tetragonal Li2(OH)F in I4mm, No. 107 by r2SCAN+rVV10 -> conduction-band effective mass 0.78 m0
hexagonal Li2Pt in P6/mmm, No. 191 by r2SCAN -> hyperbolic window width ΔE 0.43 eV, C* (CIE L*C*h) 2, lightness L* 80, red–green coordinate a* -2, yellowness (b*) -1, minimum plasma energy over polarizations 3.94 eV
orthorhombic Ba3Ti2O7 in Fmm2, No. 42 by r2SCAN -> net magnetization 0.00 μB per atom
Heusler ScCu2In in Fm-3m by PBEsol -> volume 15.8 Å3/atom [experiment: volume = 16.09 Å³/atom (diffraction)]
CaCu5-type YCu5 by LDA -> lowest q = 0 optical phonon frequency ν_opt (minus sign if imaginary) 47.92 1/cm
AcBi2NiReO9 in P21 by r2SCAN+U -> calculated direct band gap 0.95 eV
orthorhombic Na2Se in Pnma, No. 62 by HSE06 -> calculated band gap 2.62 eV
monoclinic LaScIrO6 in C2/m, No. 12 by r2SCAN -> mass per unit volume 6.35 g/cm3, energy relative to the most stable decomposition products 24 meV/atom, cohesive energy 6.01 eV atom⁻¹
tetragonal AuGaTe2 in I-42d, No. 122 by r2SCAN+rVV10 -> mass per unit volume 7.32 g/cm3, energy relative to the most stable decomposition products 34 meV/atom, cohesive energy 3.19 eV atom⁻¹, DOS at the Fermi level 0.00 per eV per atom
VGeO4 in Cmmm, 1 + 1 superlattice by r2SCAN -> max. atomic spin moment m_s 1.027 Bohr magnetons
TiRu3Al2 in P-3m1 by PW91 -> near-Fermi-level density of states (DOS, window half-width ≈ 0.2 eV) 0.619 states/eV per atom
rhombohedral Sr3ScRhO6 in R-3c, No. 167 by r2SCAN -> mass per unit volume 5.64 g/cm3, energy relative to the most stable decomposition products -54 meV/atom, cohesive energy 5.75 eV atom⁻¹